Li2HOCl (P4mm, no. 99), atomically thin sheet, 3 layers / SevenNet-l3i5+D3(BJ) (machine-learned potential) / cleaving energy: 1.15 J/m2
1T-NbS2 (P-3m1, no. 164) / optPBE-vdW / calculated energy gap: 0.00 eV; vs experiment: NbS2 (P63/mmc): band gap 0 eV (a metal, no gap)
MnRb6Cl8 (Fm-3m, no. 225) / r2SCAN+U+rVV10 / EFG tensor eigenvalue V_zz for Rb: 4.17 ×10²¹ V/m² / EFG asymmetry parameter η at the Rb site: 0.62 / Rb NQCC (absolute value): 13.4 MHz / highest nuclear quadrupole resonance frequency of rubidium: 7.14 MHz / EFG tensor eigenvalue V_zz for Mn: 0.00 ×10²¹ V/m²
V4SrO10 (P-1, no. 2) / r2SCAN+U / formation enthalpy: -2.61 eV per atom